Formula  Space group  Functional  Result  lab value
tetragonal Au1 Pt3 Zn4  P4/mmm  r2SCAN  resistivity at 300 K 6.5 μΩ cm  -
orthorhombic Hf1 Mn1 P1  Pnma  r2SCAN  largest atomic moment 2.35 μB; magnetisation 0.56 T; size of the spin polarisation at Fermi level 48 %; lead of parallel spins over the best other order 14 meV per magnetic atom  saturation moment per atom = 0.6667 μB (orthorhombic TiNiSi-type, 2 K, magnetometry)
tetragonal Pd4 Pt5 Sn4  I4/m  r2SCAN  resistivity times mean free path along worst axis 20.0 ×10⁻¹⁶ Ω m²  -
tetragonal Ga2 Ge1 Te1  I$\bar{4}$2d  r2SCAN+rVV10 and r2SCAN  elastic constant (C11) 86.5 GPa; elastic constant (C12) 40.6 GPa; elastic constant (C13) 39.5 GPa; elastic constant (C33) 89.0 GPa; elastic constant (C44) 42.7 GPa; elastic constant (C66) 42.9 GPa  -